At the r2SCAN level, Hf5Ge3 [P6_3/mcm, #193] shows an electron-phonon resistivity at 300 K of 37 μΩ·cm. In experiments on it, the resistivity is 190 μΩ cm (polycrystal, 293 K, four-probe). At the HSEsol level, Mg3MoO6 [R-3, #148] shows a volume per atom of 11 Å^3/atom. According to r2SCAN, V5P3N [P6_3/mcm, #193] has a volume per atom of 11 Å^3/atom. At the r2SCAN level, Mn3CoSi [P213] shows a shear elastic modulus of 87.3 GPa, a modulus of elasticity of 214 GPa, a Poisson ratio of 0.23, a mass density of 6.76 g/cm3, an inverse volume compressibility of 131 GPa and a universal anisotropy factor AU of 0.01. According to r2SCAN, Ti3NbSe2 [P4mm] has a shear elastic modulus of 33 GPa and a modulus of elasticity of 80 GPa. At the r2SCAN level, PtAgB [R-3m, #166] shows a formation energy of -0.1 eV atom⁻¹. At the r2SCAN+rVV10 with HSE06 band edges level, a Te interstitial (Te_i) in Te [R-3, #148] (at the chemical potential limit most favorable to the defect) shows a formation energy at the VBM for charge state 0 of 1.22 eV and a formation energy at the VBM for charge state -2 of 2.39 eV. According to r2SCAN, CaLaPt8B2 [P6/mmm] has an absorption cross section per unit volume of a small sphere in water from 400 to 700 nm of 16 μm²/μm³ and an absorption cross section per unit volume of a small sphere in water from 700 to 1350 nm of 5.0 μm²/μm³. According to HSE06, LaNb3O6 [P6322] has an ε∞ of 7.90, a frequency of the softest optical mode at the Brillouin-zone center of 65 cm-1 and a wavenumber of the highest vibrational mode at the Brillouin zone center with TO–LO splitting of 723 cm-1. At the r2SCAN level, Ca3Mg7Zn4 [C2/m] shows an average Bader volume of Ca of 16.2 Å^3, an average Bader volume of Mg of 13.3 Å^3 and an average Bader volume of Zn of 46.3 Å^3. At the r2SCAN level, TaNiAu [C2/m, #12] shows an electronic density of states at the Fermi level N(EF) of 0.57 per eV per atom. According to r2SCAN, CuPtPS2 [Cmc21] has an rms displacement u_rms of Cu along [100] at T = 298 K of 0.102 angstrom, a root-mean-square displacement of copper atoms along b at 298 K of 0.090 angstrom, a Cu c-axis RMS displacement at 298 K of 0.102 angstrom, an rms displacement u_rms of Pt along [100] at T = 298 K of 0.057 angstrom, a root-mean-square displacement of platinum atoms along b at 298 K of 0.057 angstrom and a Pt c-axis RMS displacement at 298 K of 0.057 angstrom. According to r2SCAN, Na8TiAs4 [Fd-3m, #227] has a bulk elastic modulus of 27 GPa. At the r2SCAN+U level, UMoO5 [Pcca] shows a largest local moment of 0.89 μB, a saturation magnetisation μ_0M_s of 0.00 T and a min(E_non-FM) − EFM of -6.3 meV per magnetic atom. At the r2SCAN with HSE06 band edges level, Mg incorporated on the La sublattice (Mg_La) in SrLaInO4 [Pca2_1, #29] (at the chemical potential limit most favorable to the defect) shows a defect formation energy E^f for a mid-gap Fermi level of 1.04 eV. According to r2SCAN, LaMg5P4 [P-3m1] has a bulk elastic modulus of 69 GPa. According to AMSET without the carriers' screening of phonons (r2SCAN's bands fitted to HSE06's, with spin-orbit coupling), CdI2-type GeI2 has a polar optical phonon (POP) fraction of intrinsic electron scattering at 900 K of 92 %, an AMSET peak σS² along the most favourable axis divided by σS² along the least favourable axis at equal n-type doping and 900 K of 1.6, a (S²σ)_max along the best-performing axis (n-type, T = 900 K, AMSET) of 5.8 μW/(cm K²) and an AMSET n-type conductivity at 900 K for n = 10¹⁹ cm⁻³ of 11 S/cm. According to PET-OMat-S (machine-learned potential), Mg3BN3 [P4/mmm, #123] (remark: without LO-TO splitting) has an ω_max(Γ) of 1721 cm-1. At the LDA level, Zr4SiC2P [P-6m2, #187] shows a density of states within about 0.2 eV of the Fermi energy of 0.359 states/eV per atom. At the HSE06 level, BaGa4Se7 [Pc, #7] shows a calculated Eg of 2.6 eV. Measurements on it find a band gap of 2.91 eV (80 K). At the r2SCAN+rVV10 level, Ba2HgThS5 [Cmc2_1, #36] shows a volume per atom of 27 Å^3/atom. According to r2SCAN+U shifted to the HSE06 gap, NiMnF6 [R-3, #148] has an ordinary refractive index at 589 nm of 1.78 and a real part of the refractive index for E ∥ c at 589 nm of 1.81. According to HSE06, Al2CO [I-42d, #122] has a calculated Eg of 2.8 eV. At the r2SCAN+rVV10 level, C14H14ClNO4 [Cc, #9] shows a ΔE_hull of 254 meV/atom, a cohesive energy of 4.92 eV atom⁻¹ and a mass density of 1.47 g/cm3.